BiSCl (Pmmn) by HSE06+D3 => theoretical smallest direct gap 2.63 eV, calculated density 5.74 g/cc, formation energy ΔE_cp relative to the most competing phases 68 meV atom⁻¹ [expt.: BiSCl (Pnma): band gap 1.89 eV (experimental value quoted from Springer Materials), density 6.04 g/cm³ (298 K, X-ray)]
AgBaTeBr (P4/nmm) by DFT-HSE06 => theoretical smallest direct gap 1.61 eV
cubic AlK3F6 by DFT-HSE06 => theoretical smallest direct gap 8.71 eV
AgTl2BSe4 (P-1) by DFT-HSE06 => theoretical smallest direct gap 0.66 eV
Ti6O13H2 (C2/m) by r²SCAN+rVV10 => theoretical smallest direct gap 3.45 eV
Hg3Tl2Se4 (Pnna) by DFT-HSE06 => theoretical smallest direct gap 1.19 eV [expt.: Hg3Tl2Se4 (C2/c): optical gap 1.57 eV (at an unstated temperature)]
MnLiO4 (Cmcm) by DFT-r2SCAN => theoretical smallest direct gap 1.72 eV
ZnRb2H4 (Pnma) by DFT-HSE06 => theoretical smallest direct gap 5.23 eV